{"formula": "rhombohedral Zr2Ti3Ir", "sg": "R-3m, no. 166", "xc": "PBEsol+DMFT", "electronic heat capacity coefficient [mJ/(mol K²)]": 16.302}
{"formula": "orthorhombic Co4Al2InGe", "sg": "Pmmm, no. 47", "xc": "PBEsol+DMFT", "electronic heat capacity coefficient [mJ/(mol K²)]": 35.440}
{"formula": "bcc Mo", "case": "under biaxial strain of +0.8% in the (110) plane", "xc": "PBEsol+DMFT", "electronic heat capacity coefficient [mJ/(mol K²)]": 1.526, "measured": "unstrained Mo (Im-3m): Sommerfeld coefficient = 1.83 mJ/(mol K²) (natural isotopic composition)"}
{"formula": "NbAs", "sg": "P-6m2", "xc": "PBEsol+DMFT", "electronic heat capacity coefficient [mJ/(mol K²)]": 0.870, "measured": "NbAs (I41md): Sommerfeld coefficient = 0.09 mJ/(mol K²) (below 7 K, by thermal relaxation calorimetry, on three single crystals together)"}